Simulation summary

FrNaPo (space group P4/nmm) | r2SCAN shifted to the HSE06 gap with spin–orbit coupling | refractive index at long wavelengths: 2.32 | electronic permittivity: 5.38 | refractive index at 589 nm: 2.52 | birefringence at long wavelengths: 0.004 | birefringence at 589 nm: 0.039 | onset of direct absorption at 1 per μm: 1.31 eV
Li4MnH6 (space group Im-3m) | r2SCAN shifted to the HSE06 gap | refractive index at long wavelengths: 1.80 | electronic permittivity: 3.25 | refractive index at 589 nm: 1.85 | onset of direct absorption at 1 per μm: 3.42 eV | calculated onset above band gap: 0.76 eV | onset of direct absorption at 10 per μm: 5.64 eV
NaAlGe2O6 (space group C2/c) | r2SCAN shifted to the HSE06 gap | refractive index at long wavelengths: 1.62 | electronic permittivity: 2.64 | refractive index at 589 nm: 1.64 | birefringence at long wavelengths: 0.012 | birefringence at 589 nm: 0.011 | Abbe number: 55
Dy2O2S (space group P-3m1) | r2SCAN shifted to the HSE06 gap | refractive index at long wavelengths: 2.16 | electronic permittivity: 4.67 | refractive index at 589 nm: 2.22 | birefringence at long wavelengths: 0.002 | birefringence at 589 nm: 0.000 | Abbe number: 30
C5H5BO4 (space group P21/c) | r2SCAN+rVV10 shifted to the HSE06 gap | refractive index at long wavelengths: 1.75 | electronic permittivity: 3.05 | refractive index at 589 nm: 1.80 | birefringence at long wavelengths: 0.397 | birefringence at 589 nm: 0.444 | Abbe number: 17
Ca2MgMn2O8·2H2O (space group P-1) | r2SCAN+U shifted to the HSE06 gap | refractive index at long wavelengths: 1.93 | electronic permittivity: 3.71 | refractive index at 589 nm: 1.98 | birefringence at long wavelengths: 0.122 | birefringence at 589 nm: 0.140 | Abbe number: 21
YZrO3 (space group C2) | r2SCAN shifted to the HSE06 gap | refractive index at long wavelengths: 2.53 | electronic permittivity: 6.42 | refractive index at 589 nm: 2.69 | birefringence at long wavelengths: 0.136 | birefringence at 589 nm: 0.601 | onset of direct absorption at 1 per μm: 1.25 eV
RbLaF4 (space group Pnma) | r2SCAN shifted to the HSE06 gap | refractive index at long wavelengths: 1.52 | electronic permittivity: 2.30 | refractive index at 589 nm: 1.52 | birefringence at long wavelengths: 0.009 | birefringence at 589 nm: 0.009 | Abbe number: 100
α-Fe2O(PO4) | r2SCAN+U shifted to the HSE06 gap | refractive index at long wavelengths: 1.96 | electronic permittivity: 3.86 | refractive index at 589 nm: 2.19 | birefringence at long wavelengths: 0.123 | birefringence at 589 nm: 0.443 | onset of direct absorption at 1 per μm: 2.01 eV
BiBrCl4 (space group C2/c) | r2SCAN shifted to the HSE06 gap with spin–orbit coupling | refractive index at long wavelengths: 2.09 | electronic permittivity: 4.36 | refractive index at 589 nm: 2.20 | birefringence at long wavelengths: 0.475 | birefringence at 589 nm: 0.561 | Abbe number: 12
MgFeGe2O6 (space group P21/c) | r2SCAN+U shifted to the HSE06 gap | refractive index at long wavelengths: 1.83 | electronic permittivity: 3.34 | refractive index at 589 nm: 1.87 | birefringence at long wavelengths: 0.027 | birefringence at 589 nm: 0.032 | onset of direct absorption at 1 per μm: 3.81 eV
BaSrSiS4 (space group P21/m) | r2SCAN+rVV10 shifted to the HSE06 gap | refractive index at long wavelengths: 2.15 | electronic permittivity: 4.62 | refractive index at 589 nm: 2.22 | birefringence at long wavelengths: 0.045 | birefringence at 589 nm: 0.049 | Abbe number: 23
Pb7TeO13 (space group R3m) | r2SCAN shifted to the HSE06 gap | refractive index at long wavelengths: 2.31 | electronic permittivity: 5.34 | refractive index at 589 nm: 2.45 | birefringence at long wavelengths: 0.020 | birefringence at 589 nm: 0.029 | onset of direct absorption at 1 per μm: 2.67 eV
Rb2LiScF6 (space group Fm-3m) | r2SCAN shifted to the HSE06 gap | refractive index at long wavelengths: 1.48 | electronic permittivity: 2.19 | refractive index at 589 nm: 1.49 | Abbe number: 99 | onset of direct absorption at 1 per μm: 9.46 eV | calculated onset above band gap: 0.07 eV
Rb2UI4F2 (space group C2/m) | r2SCAN+U shifted to the HSE06 gap | refractive index at long wavelengths: 1.76 | electronic permittivity: 3.10 | refractive index at 589 nm: 1.80 | birefringence at long wavelengths: 0.127 | birefringence at 589 nm: 0.149 | Abbe number: 27
CaTe3O8 (space group C2/c) | r2SCAN shifted to the HSE06 gap | refractive index at long wavelengths: 2.10 | electronic permittivity: 4.42 | refractive index at 589 nm: 2.17 | birefringence at long wavelengths: 0.159 | birefringence at 589 nm: 0.184 | Abbe number: 22 [experiment: refractive index = 2.095 (carlfriesite, single crystal, at 589 nm), size of the birefringence = 0.208 (at 589 nm, difference of the sodium-light indices of Williams and Gaines)]